Calculated properties

- La2Zr2O7 in Fd-3m: r²SCAN0 elastic stiffness constant C$_{33}$ 298 GPa, elastic stiffness constant C$_{44}$ 100 GPa, elastic stiffness constant C$_{66}$ 100 GPa
- tetragonal YMg$_{4}$La$_{3}$ in P4/mmm, No. 123, on the lattice of Sr3Mg4Y: PBEsol elastic stiffness constant C$_{33}$ 32.28 GPa, elastic stiffness constant C$_{44}$ 29.59 GPa, ν$_{H}$ 0.213
- sinoite (Si$_{2}$ON$_{2}$): r²SCAN0 elastic stiffness constant C$_{33}$ 353 GPa, elastic stiffness constant C$_{44}$ 151 GPa, elastic stiffness constant C$_{66}$ 83.4 GPa
- cubic TaKO$_{3}$: PBE+D3 elastic stiffness constant C$_{33}$ 436 GPa, elastic stiffness constant C$_{44}$ 99.3 GPa, elastic stiffness constant C$_{66}$ 99.3 GPa [experiment: C44 = 107.1 GPa]
- trigonal K$_{3}$ClBr$_{2}$ in P$\bar{3}$m1, No. 164: LDA elastic stiffness constant C$_{33}$ 28.99 GPa, elastic stiffness constant C$_{44}$ 18.47 GPa, ν$_{H}$ 0.301, v$_{L}$ (polycrystal) 3.585 km s⁻¹, transverse acoustic velocity v$_{T}$ in polycrystalline form 1.912 km s⁻¹, Debye temperature (elastic) 202.6 K
- hcp Gd in P63/mmc: revPBE elastic stiffness constant C$_{33}$ 66.7 GPa, elastic stiffness constant C$_{44}$ 21.2 GPa, elastic stiffness constant C$_{66}$ 21.8 GPa [experiment: C33 = 71.9 GPa (α, hcp, single crystal, 298 K, adiabatic), C44 = 20.7 GPa (α, hcp, single crystal, 298 K, adiabatic)]
- rhombohedral Zr$_{6}$CBi in R$\bar{3}$, No. 148, on the lattice of Zr6CSb: PBEsol elastic stiffness constant C$_{33}$ 198.4 GPa, elastic stiffness constant C$_{44}$ 49.75 GPa, ν$_{H}$ 0.304, v$_{L}$ (polycrystal) 4.873 km s⁻¹, transverse acoustic velocity v$_{T}$ in polycrystalline form 2.587 km s⁻¹, Debye temperature (elastic) 315.8 K
- NiAs-type NiS: r²SCAN0 elastic stiffness constant C$_{33}$ 197 GPa, elastic stiffness constant C$_{44}$ 45.1 GPa, elastic stiffness constant C$_{66}$ 58.1 GPa
- rhombohedral Rh$_{3}$PtSr$_{2}$ in R$\bar{3}$m, No. 166: HSE06 elastic stiffness constant C$_{33}$ 198.8 GPa, elastic stiffness constant C$_{44}$ 54.70 GPa, ν$_{H}$ 0.303, v$_{L}$ (polycrystal) 4.438 km s⁻¹, transverse acoustic velocity v$_{T}$ in polycrystalline form 2.360 km s⁻¹, Debye temperature (elastic) 294.2 K
- ceria (CeO$_{2}$) in Fm$\bar{3}$m, No. 225: r²SCANh elastic stiffness constant C$_{33}$ 388 GPa, elastic stiffness constant C$_{44}$ 56.3 GPa, elastic stiffness constant C$_{66}$ 56.3 GPa [experiment: C44 = 60 GPa (Brillouin scattering)]
- rhombohedral ordered AlP$_{0.8}$As$_{0.2}$ in R$\bar{3}$m, No. 166: PBEsol elastic stiffness constant C$_{33}$ 156.3 GPa, elastic stiffness constant C$_{44}$ 60.59 GPa, ν$_{H}$ 0.287, v$_{L}$ (polycrystal) 7.140 km s⁻¹, transverse acoustic velocity v$_{T}$ in polycrystalline form 3.904 km s⁻¹, Debye temperature (elastic) 510.6 K
- BaCaBi in P4/nmm: r²SCAN elastic stiffness constant C$_{33}$ 43.93 GPa, elastic stiffness constant C$_{44}$ 6.51 GPa, ν$_{H}$ 0.291, v$_{L}$ (polycrystal) 2.763 km s⁻¹, transverse acoustic velocity v$_{T}$ in polycrystalline form 1.499 km s⁻¹, Debye temperature (elastic) 146.4 K
- tetragonal Al$_{5}$Rh$_{4}$Ru in P4/m, No. 83: PBEsol elastic stiffness constant C$_{33}$ 374.7 GPa, elastic stiffness constant C$_{44}$ 123.3 GPa, ν$_{H}$ 0.259, v$_{L}$ (polycrystal) 6.803 km s⁻¹, transverse acoustic velocity v$_{T}$ in polycrystalline form 3.880 km s⁻¹, Debye temperature (elastic) 544.6 K
- skutterudite IrAs$_{3}$: vdW-DF3-opt2 elastic stiffness constant C$_{33}$ 260 GPa, elastic stiffness constant C$_{44}$ 80.8 GPa, elastic stiffness constant C$_{66}$ 80.8 GPa
- gamma-CuBr in F-43m: revTPSS elastic stiffness constant C$_{33}$ 54.9 GPa, elastic stiffness constant C$_{44}$ 14.5 GPa, elastic stiffness constant C$_{66}$ 14.5 GPa [experiment: C44 = 14.7 GPa]
- tetragonal VErO$_{4}$ in I4$_{1}$/amd, No. 141: revPBE+D3 elastic stiffness constant C$_{33}$ 302 GPa, elastic stiffness constant C$_{44}$ 46.2 GPa, elastic stiffness constant C$_{66}$ 18.8 GPa [experiment: C33 = 313 GPa (Brillouin scattering), C44 = 50.1 GPa (Brillouin scattering), C66 = 17.7 GPa (Brillouin scattering)]
- Ni2AgAl3 in P3m1: PBEsol elastic stiffness constant C$_{33}$ 266.0 GPa, elastic stiffness constant C$_{44}$ 45.57 GPa, ν$_{H}$ 0.336, v$_{L}$ (polycrystal) 5.577 km s⁻¹, transverse acoustic velocity v$_{T}$ in polycrystalline form 2.774 km s⁻¹, Debye temperature (elastic) 387.2 K
- hexagonal LiCsSe in P$\bar{6}$m2, No. 187: PBEsol elastic stiffness constant C$_{33}$ 43.29 GPa, elastic stiffness constant C$_{44}$ 12.14 GPa, ν$_{H}$ 0.243, v$_{L}$ (polycrystal) 3.183 km s⁻¹, transverse acoustic velocity v$_{T}$ in polycrystalline form 1.854 km s⁻¹, Debye temperature (elastic) 197.4 K
- trigonal Zn$_{8}$S$_{3}$SeTe$_{4}$ in P3m1, No. 156: PBEsol elastic stiffness constant C$_{33}$ 117.7 GPa, elastic stiffness constant C$_{44}$ 21.61 GPa, ν$_{H}$ 0.305, v$_{L}$ (polycrystal) 4.225 km s⁻¹, transverse acoustic velocity v$_{T}$ in polycrystalline form 2.239 km s⁻¹, Debye temperature (elastic) 258.8 K
- tetragonal Ga$_{2}$SiSe in I$\bar{4}$2d, No. 122: r²SCAN elastic stiffness constant C$_{33}$ 103.8 GPa, elastic stiffness constant C$_{44}$ 47.68 GPa, ν$_{H}$ 0.253, v$_{L}$ (polycrystal) 5.112 km s⁻¹, transverse acoustic velocity v$_{T}$ in polycrystalline form 2.940 km s⁻¹, Debye temperature (elastic) 341.2 K
- CsCl-type CdTm: revPBE+D3 elastic stiffness constant C$_{33}$ 86.0 GPa, elastic stiffness constant C$_{44}$ 53.5 GPa, elastic stiffness constant C$_{66}$ 53.5 GPa
- tetragonal TbPO$_{4}$ in I4$_{1}$/amd, No. 141: PBE+D3 elastic stiffness constant C$_{33}$ 356 GPa, elastic stiffness constant C$_{44}$ 70.5 GPa, elastic stiffness constant C$_{66}$ 15.4 GPa
- trigonal Pt$_{2}$LaSrP$_{2}$ in P$\bar{3}$m1, No. 164: PBEsol elastic stiffness constant C$_{33}$ 134.8 GPa, elastic stiffness constant C$_{44}$ 43.66 GPa, ν$_{H}$ 0.307, v$_{L}$ (polycrystal) 4.378 km s⁻¹, transverse acoustic velocity v$_{T}$ in polycrystalline form 2.309 km s⁻¹, Debye temperature (elastic) 278.2 K
- cubic EuB$_{6}$ in Pm$\bar{3}$m, No. 221: PBEsol elastic stiffness constant C$_{33}$ 453 GPa, elastic stiffness constant C$_{44}$ 62.2 GPa, elastic stiffness constant C$_{66}$ 62.2 GPa [experiment: C44 = 60 GPa (single crystal, 200 K, ultrasonic)]
- L12 Rh$_{3}$Zr in Pm$\bar{3}$m, No. 221: PBE+D3 elastic stiffness constant C$_{33}$ 347 GPa, elastic stiffness constant C$_{44}$ 160 GPa, elastic stiffness constant C$_{66}$ 160 GPa
- NH4Cl in P-43m: PBE+D3 elastic stiffness constant C$_{33}$ 48.4 GPa, elastic stiffness constant C$_{44}$ 14.4 GPa, elastic stiffness constant C$_{66}$ 14.4 GPa
- sylvanite (AuAgTe$_{4}$): BEEF-vdW elastic stiffness constant C$_{33}$ 64.4 GPa, elastic stiffness constant C$_{44}$ 12.2 GPa, elastic stiffness constant C$_{66}$ 19.9 GPa
- defect stannite In$_{2}$HgTe$_{4}$: MS2 elastic stiffness constant C$_{33}$ 34.3 GPa, elastic stiffness constant C$_{44}$ 17.7 GPa, elastic stiffness constant C$_{66}$ 23.8 GPa [experiment: C33 = 44.7 GPa (defect stannite, single crystal, ultrasonic pulse superposition), C44 = 21.4 GPa (defect stannite, single crystal, 77 K or room temperature, ultrasonic pulse superposition), C66 = 24.1 GPa (defect stannite, single crystal, ultrasonic pulse superposition)]
- MgGa2GeN4 in I-4: PBEsol elastic stiffness constant C$_{33}$ 252.2 GPa, elastic stiffness constant C$_{44}$ 134.5 GPa, ν$_{H}$ 0.271, v$_{L}$ (polycrystal) 7.529 km s⁻¹, transverse acoustic velocity v$_{T}$ in polycrystalline form 4.218 km s⁻¹, Debye temperature (elastic) 618.5 K
- tetragonal RuTa$_{2}$Ti in I4/mmm, No. 139: PBEsol elastic stiffness constant C$_{33}$ 290.1 GPa, elastic stiffness constant C$_{44}$ 107.6 GPa, ν$_{H}$ 0.316, v$_{L}$ (polycrystal) 5.028 km s⁻¹, transverse acoustic velocity v$_{T}$ in polycrystalline form 2.608 km s⁻¹, Debye temperature (elastic) 344.6 K
- tetragonal Bi$_{2}$Hf in P4/nmm, No. 129: PBEsol elastic stiffness constant C$_{33}$ 155.6 GPa, elastic stiffness constant C$_{44}$ 28.06 GPa, ν$_{H}$ 0.316, v$_{L}$ (polycrystal) 3.176 km s⁻¹, transverse acoustic velocity v$_{T}$ in polycrystalline form 1.648 km s⁻¹, Debye temperature (elastic) 184.6 K
- kalininite (Cr$_{2}$ZnS$_{4}$): MS2 elastic stiffness constant C$_{33}$ 145 GPa, elastic stiffness constant C$_{44}$ 53.5 GPa, elastic stiffness constant C$_{66}$ 53.5 GPa